When Mn2 Pt1 [P-3m1] (under 20 GPa pressure) is calculated with DFT-r2SCAN, the magnetic moment is 2.7 μB per atom. We ran r2SCAN with HSE06 band edges on O-site C in Ag6 Mo10 O33 [P-1] (2i site, fractional coordinates 0.19, 0.18, 0.52, in equilibrium with the competing phases the host would decompose into) and found that its formation energy with Fermi level at valence band top (charge +2) is 3.98 eV, its formation energy with Fermi level at valence band top (charge +1) is 5.61 eV, its formation energy with Fermi level at valence band top (charge -1) is 10.10 eV and its formation energy with Fermi level at valence band top (charge -2) is 11.95 eV. When a (10-12)-oriented surface of Mn5Si3-type Zr5Si3 [P63/mcm] is calculated with DFT-r2SCAN, the work function is 3.8 eV. When SrRuIrSn2 [P4/nmm] is calculated with DFT-r2SCAN, the mean Bader basin volume (Sr) is 18.8 Å³, the mean Bader basin volume (Ru) is 22.6 Å³, the mean Bader basin volume (Ir) is 28.3 Å³ and the mean Bader basin volume (Sn) is 21.2 Å³. When Fe2Rh5Pd [I4/mmm] is calculated with DFT-PBEsol, the volume is 13 Å³ per atom. We ran DFT-PBEsol on Co3FeAl4 [P4/mmm] and found that its volume is 11 Å³ per atom. We ran DFT-HSE06 on Cu1 Hg2 In1 S4 [Cm] ((100) biaxial strain, ε = -3.6%) and found that its calculated smallest direct gap is 0.605 eV. We ran r2SCAN+rVV10 on As1 Sb1 Te3 [C2/m] and found that its mean Bader basin volume (Sb) is 24.6 Å³, its mean Bader basin volume (As) is 23.8 Å³ and its mean Bader basin volume (Te) is 36.3 Å³. When B6 Ni21 Sn2 [Fm-3m] is calculated with DFT-r2SCAN, the nearest neighbours (Ni–B) is 2.07 Å, the nearest neighbours (Ni–Ni) is 2.41 Å and the nearest neighbours (Ni–Sn) is 2.46 Å. When a neutral Ir vacancy in Mg3Ir [P63/mmc] (Ir-rich) is calculated with DFT-r2SCAN, the formation energy is 1.7 eV. We ran r2SCAN+rVV10 on the (100) surface of MgNiO3 [Pnma] (5.1 Å film) and found that its surface ionization energy is 6.4 eV. When a (251)-oriented surface of Nb6 Si5 [Ibam] is calculated with DFT-r2SCAN, the surface energy is 2.2 J/m². We ran r2SCAN+rVV10 on Ge1 Rb3 S3 [C2/m] and found that its calculated band gap is 2.7 eV. When Br6 K2 Na3 Tl1 [C2/m] is calculated with r2SCAN shifted to the HSE06 gap+SOC, the refractive index at 589 nm (along b) is 1.81, the refractive index at 589 nm (at 52° from a) is 1.82 and the refractive index at 589 nm (at 37° from c) is 1.84. When Al5 Rh1 Sc1 [P4/mmm] is calculated with MS2, the density is 3.99 g/cm³ and the states at Fermi level is 0.30 per eV per atom. When Mg1 N5 Ti4 [I4/m] is calculated with DFT-r2SCAN, the density is 5.01 g/cm³, the energy above competing phases is -2 meV/atom, the cohesive energy is 6.25 eV/atom and the states at Fermi level is 0.26 per eV per atom. When Cu1 Hf1 Rb1 Te3 [P21/m] is calculated with r2SCAN+rVV10, the electrons per atom (filled shells, Rb 4p) is 6.0, the band centre from the valence band top (filled shells, Rb 4p) is -12.09 eV, the electrons per atom (filled shells, Cu 3d) is 9.8, the band centre from the valence band top (filled shells, Cu 3d) is -2.71 eV, the electrons per atom (filled shells, Hf 5d) is 2.8 and the electrons per atom (filled shells, Te 5s) is 1.8. When Fm-3m NaBr(110) on I4/mmm La2O2Te(103) is calculated with r2SCAN+rVV10, the work of separation is 0.580 J/m², the shortest distance across is 2.34 Å and the interface dipole is -0.162 eV. We ran optB86b-vdW on mercury chromium sulfide [Fd-3m] and found that its lattice constant a is 10.261 Å. When HgCr2S4 (Fd-3m) is measured, a = 10.256 Å (normal cubic spinel, 300 K, powder XRD). When a disordered solid solution of YTixMn1−xO3 (x = 0.75) [Pnma] is calculated with r2SCAN+U, the volume is 12 Å³ per atom. When cubic PbZrO3 [Pm-3m] is calculated with DFT-r2SCAN, the formation energy is -2.7 eV per atom. When Hf5Si3 [P63/mcm] is calculated with DFT-r2SCAN, the electrons per atom (filled shells, Hf 5d) is 3.2, the band centre from the Fermi level (filled shells, Hf 5d) is -2.29 eV, the electrons per atom (filled shells, Si 3p) is 3.0 and the band centre from the Fermi level (filled shells, Si 3p) is -3.21 eV. We ran DFT-r2SCAN on Al4 Au3 Pt1 Sr2 [P-4m2] and found that its resistivity times mean free path along worst axis is 29.1 ×10⁻¹⁶ Ω m². When H6 Ir1 K2 Na1 [Fm-3m] ((110) biaxial strain, ε = -0.8%) is calculated with DFT-PBEsol, the volume is 13 Å³ per atom.